r²SCAN predicts that K<sub>2</sub>UO<sub>4</sub> (#139) (ε<sub>biax</sub> = +3% in the (100) plane, all other strains zero) has a static ε<sub>r</sub> of 14.2.

r²SCAN+U and HSE06 predicts that FeTaMoO<sub>6</sub> (#102) has a static ε<sub>r</sub> of 56.1.

r²SCAN predicts that KLi<sub>2</sub>AsS<sub>4</sub> (#121) has a static ε<sub>r</sub> of 7.1.

PBEsol gives MgZnSSe (Pm) (+0.8% biaxial strain in the (001) plane) a static ε<sub>r</sub> of 8.4.

r²SCAN gives Pb<sub>2</sub>(C<sub>2</sub>O<sub>4</sub>)Cl<sub>2</sub> (#12) a static ε<sub>r</sub> of 31.6.

Measurements on YTiO3 (Pnma) find a static permittivity of 13.6 (orthorhombic GdFeO3-type perovskite, single crystal, along a, 25 K, far-infrared spectroscopic ellipsometry). PBEsol+U gives perovskite YTiO<sub>3</sub> a static ε<sub>r</sub> of 19.7.

r²SCAN and r²SCAN+rVV10 gives Na<sub>2</sub>S·5H<sub>2</sub>O (#63) a static ε<sub>r</sub> of 5.6.

r²SCAN gives Rb2K3AuO2Te (Pmm2) a static ε<sub>r</sub> of 7.2.

r²SCAN and r²SCAN+rVV10 predicts that BaTeS<sub>3</sub> (#62) has a static ε<sub>r</sub> of 13.2.

r²SCAN+U+rVV10 and HSE06 gives Co(BF<sub>4</sub>)<sub>2</sub> (#15) a static ε<sub>r</sub> of 3.5.

r²SCAN and r²SCAN+rVV10 predicts that Ba<sub>2</sub>ThS<sub>6</sub> (#137) has a static ε<sub>r</sub> of 13.0.

r²SCAN gives K<sub>2</sub>GaF<sub>5</sub> (#123) (in the K<sub>2</sub>AlF<sub>5</sub> lattice) a static ε<sub>r</sub> of 5.1.

PBEsol gives RbCdIrCl<sub>6</sub> (#149) a static ε<sub>r</sub> of 5.8.

r²SCAN+U and HSE06 predicts that PbFe3(PO4)(SO4)(OH)6 (R3m) has a static ε<sub>r</sub> of 25.3.

r²SCAN predicts that SrMo<sub>2</sub>O<sub>4</sub>(AsO<sub>4</sub>)<sub>2</sub> (#14) has a static ε<sub>r</sub> of 12.5.

r²SCAN+U and HSE06 predicts that ZnCo3F8 (C222) has a static ε<sub>r</sub> of 4.8.

PBEsol predicts that NaLaHf<sub>2</sub>O<sub>6</sub> (#146) has a static ε<sub>r</sub> of 35.5.

r²SCAN+D3(BJ)-ATM gives PdF<sub>4</sub> (#43) (ε<sub>biax</sub> = +2.4% in the (001) plane, all other strains zero) (remark: doubtful) a static ε<sub>r</sub> of 5.0.

Experiment gives AlNbO4 (C2/m) a static permittivity of 12 (ceramic, at microwave frequency). PBEsol gives AlNbO<sub>4</sub> (#13) a static ε<sub>r</sub> of 23.0.

r²SCAN+U and HSE06 gives CdV<sub>2</sub>(P<sub>2</sub>O<sub>7</sub>)<sub>2</sub> (#2) a static ε<sub>r</sub> of 10.0.

r²SCAN predicts that AgMgInF<sub>6</sub> (#102) has a static ε<sub>r</sub> of 6.1.

r²SCAN gives BaSrMgWO6 (F-43m) a static ε<sub>r</sub> of 25.3.

Measurements on Be3Al2Si6O18 (P6/mcc) find a static permittivity of 6.31 (beryl, at about 100 Hz, electrostatic force method). r²SCAN predicts that beryl (Be<sub>3</sub>Al<sub>2</sub>Si<sub>6</sub>O<sub>18</sub>) has a static ε<sub>r</sub> of 5.3.

r²SCAN+D3(BJ) gives SrAlGaTe<sub>4</sub> (#23) a static ε<sub>r</sub> of 11.8.